Simulation summary

tetragonal TaFePtPd [I-4m2], +1% equibiaxial strain in (001); EAM (force field) (remark: doubtful: it relaxed to a cell whose proportions differ from the given one's by over 8%); lowest ω_opt(Γ) (< 0 if imaginary): 128.0 1/cm
rhombohedral PbSi3Ge4 [R3m]; PET-MAD-S 1.6 (machine-learned potential) (remark: metallic, and in good metals electrons carry most of the heat; the lattice part leaves out scattering by electrons, so may be too high); lowest ω_opt(Γ) (< 0 if imaginary): 37.10 1/cm; average lattice thermal conductivity at 300 K: 14.79 W/(m K); lattice thermal conductivity κ_⊥ (normal to c) at 300 K: 20.23 W/(m K); c-axis κ_lat at 300 K: 3.915 W/(m K); average lattice thermal conductivity of the isotopically pure crystal at 300 K: 17.44 W/(m K)
MnRhPt2 [P4/mmm]; DFT (r2SCAN); L* value: 84; a*: -1; CIE 1976 b* coordinate: 1; C*_ab: 2
tetragonal Ba2MgSi2O7 [P-42_1m]; r2SCAN shifted to the HSE06 gap; long-wavelength refractive index: 1.66; ε_∞: 2.76; real refractive index (589 nm): 1.68; optical birefringence (λ → ∞): 0.018; Δn at 589 nm: 0.019; Abbe no.: 63
monoclinic NaCuSbTe3 [P2_1/m]; r2SCAN+rVV10; electronic density of states at the Fermi level N(E_F): 0.40 per eV per atom
C13H17FO3S [P21]; r2SCAN + spin-orbit coupling; valence-band spin-splitting energy: 0.00 meV; spin-orbit-induced spin splitting in the conduction band: 0.00 meV
monoclinic MgMn5Se6 [C2/m]; DFT (r2SCAN); root mean square displacement (RMSD) of Se along the crystallographic a axis at 298 K: 0.092 Å; √⟨u_b²⟩ of Se at 298 K: 0.091 Å; root mean square atomic displacement (Se, ∥ c, 298 K): 0.092 Å
trigonal AgMgScF6 [P-31c]; DFT (r2SCAN); Fröhlich coupling constant α for electrons: 4.25; electron polaron binding energy: 205 meV; electron polaron mass: 1.8 mₑ; mean LO phonon frequency ω_LO: 45 meV
CdZnS2 [Pmc21], Zn vacancy, in the growth that favours it most; r2SCAN with HSE06 band edges (remark: further charges may be stable); E_form (E_F at midgap): 1.73 eV
monoclinic Bi2SiO5 [C2/c]; DFT (r2SCAN); electric field gradient V_zz at Si: -0.79 ×10²¹ V/m²; η of the EFG at Si: 0.15
amorphous W51Ti49; DFT (r2SCAN) (remark: a learned potential made the glass; some cells are partly ordered); harmonic vibrational heat capacity per unit mass at 100 K: 0.136 J g⁻¹ K⁻¹; harmonic vibrational heat capacity per unit mass at 150 K: 0.170 J g⁻¹ K⁻¹; harmonic vibrational heat capacity per unit mass at 200 K: 0.187 J g⁻¹ K⁻¹; harmonic vibrational heat capacity per unit mass at 250 K: 0.195 J g⁻¹ K⁻¹; harmonic vibrational heat capacity per unit mass at 300 K: 0.200 J g⁻¹ K⁻¹; harmonic vibrational heat capacity per unit mass at 400 K: 0.206 J g⁻¹ K⁻¹
tetragonal TiMo7 [P4/mmm], (103) facet; DFT (r2SCAN); specific surface energy: 3.30 J/m^2
cubic Eu(BH4)3 [Fm-3c]; DFT (r2SCAN); VB1–VB2 splitting in the spin channel of the VBM: 0.00 eV
Tb3CuGeSe7 [P63]; DFT (r2SCAN); shear modulus of elasticity: 27.4 GPa; E-modulus: 70.8 GPa; lateral contraction ratio ν: 0.29; D_calc: 6.87 g cm⁻³; bulk modulus of elasticity: 54.2 GPa; elastic anisotropy (universal index): 1.2; vs lab value: density 6.985 g/cm³ (hexagonal, calculated from X-ray cell)
CsGa3F9 [P6/mmm]; DFT (r2SCAN); formation energy: -2.78 eV per atom
ZrSnSi2O7 [C2]; hybrid DFT (HSE06); ε_∞: 3.72; n: 1.93; birefringence: 0.121; normal-incidence reflectance below the band gap: 0.101; electronic polarizability volume: 16.0 Å³ per formula unit
C10H8Br2Fe [P21], at 4 GPa; r2SCAN+D3(BJ); unit cell dimension a: 5.774 Å; unit-cell parameter b: 9.522 Å; unit-cell edge length c: 7.374 Å; D_calc: 2.854 g cm⁻³; avg. NN distance r_NN: 1.227 Å; shortest bond length from Br to its first coordination sphere: 1.864 Å; vs lab value: C10H8Br2Fe (P21): a = 6.229, b = 10.024, c = 7.835 Å (single crystal, 100 K, single-crystal X-ray diffraction, on the paper's own axes)
monoclinic Th(AsO4)Cl [C2/m]; DFT (r2SCAN); second-order elastic constant C11: 170 GPa; second-order elastic constant C12: 47.9 GPa; second-order elastic constant C13: 63.0 GPa; second-order elastic constant C22: 193 GPa; second-order elastic constant C23: 47.0 GPa; second-order elastic constant C33: 168 GPa
BeAlSiPN2 [Cc]; DFT (r2SCAN); m_e*: 0.56 mₑ
tetragonal YZrCu4Si4 [P4/mmm]; DFT (r2SCAN); interband part of Im ε(ω) at a photon energy of 0.5 eV: 32; interband part of Im ε(ω) at a photon energy of 0.75 eV: 27; interband part of Im ε(ω) at a photon energy of 1 eV: 30; interband part of Im ε(ω) at a photon energy of 1.25 eV: 33; interband part of Im ε(ω) at a photon energy of 1.5 eV: 29; interband part of Im ε(ω) at a photon energy of 2 eV: 21
tetragonal PbSiO4 [I-4]; DFT (r2SCAN); mean atomic volume: 17.9 A^3/atom
Sr3P3N7 [P2/c]; DFT (r2SCAN); mean phonon frequency ⟨ω⟩ for Sr atoms: 132 1/cm; mean phonon frequency ⟨ω⟩ for P atoms: 576 1/cm; mean phonon frequency ⟨ω⟩ for N atoms: 590 1/cm
monoclinic NaCeAgSe3 [P2_1/m]; r2SCAN+rVV10; electric field gradient V_zz at Na: 0.36 ×10²¹ V/m²; η of the EFG at Na: 0.18; modulus of the sodium nuclear quadrupole coupling e²Qq/h: 0.915 MHz; highest nuclear quadrupole resonance frequency of sodium: 0.460 MHz; electric field gradient V_zz at Ag: 2.50 ×10²¹ V/m²; η of the EFG at Ag: 0.33
orthorhombic La2Rh3Si5 [Ibam]; DFT (r2SCAN); real dielectric function ε_1(633 nm): 2.5; optical dielectric constant (imaginary part, 633 nm): 13
monoclinic Pb2NbO2(SeO3)2Cl [P2_1], N replacing O, position 2a, x/a = 0.44, y/b = 0.22, z/c = 0.37; hybrid DFT (HSE06) (remark: further charges may be stable); (3+/1-) defect level above the top of the valence band: 1.38 eV; (3+/1-) defect level below the bottom of the conduction band: 2.21 eV
monoclinic ordered WSe0.5S1.5 [Pm], valence-band holes; HSE06 + spin-orbit coupling; highest power factor normalised by the relaxation time at 300 K: 5.7 ×10¹⁰ W/(m K² s); highest power factor normalised by the relaxation time at 600 K: 17 ×10¹⁰ W/(m K² s); highest power factor normalised by the relaxation time at 900 K: 30 ×10¹⁰ W/(m K² s)
monoclinic LiCd2InSe4 [Cm]; r2SCAN+rVV10; calculated direct gap E_g^dir: 1.21 eV
monoclinic KCeCl5 [C2/c]; r2SCAN+rVV10; calculated direct gap E_g^dir: 1.65 eV
Au5InSi [P4/mmm]; DFT (r2SCAN); 400–700 nm absorption cross section per volume of a sphere in water in the small-particle limit: 20 μm²/μm³; 700–1350 nm absorption cross section per volume of a sphere in water in the small-particle limit: 3.2 μm²/μm³
Hf3S5Te [P3m1], +3.6% biaxial strain in the (0001) plane; r2SCAN+D3(BJ); unit cell dimension a: 3.799 Å; unit-cell edge length c: 17.82 Å; D_calc: 6.138 g cm⁻³; avg. NN distance r_NN: 2.601 Å; shortest bond length from S to its first coordination sphere: 2.537 Å; longest center-to-vertex distance in the S coordination polyhedron: 2.577 Å
cubic ordered RuGa0.5Al0.5 [Fm-3m]; PET-OMAD-S (machine-learned potential); isotropic shear modulus μ (Hill approximation): 93.20 GPa; E_Hill: 243.1 GPa; elastic modulus C11: 295.0 GPa; elastic modulus C12: 162.8 GPa; elastic modulus C44: 117.3 GPa; VRH Poisson's ratio: 0.304
NiSn(BO3)2 [R-3]; r2SCAN+U; mean atomic volume: 9.5 A^3/atom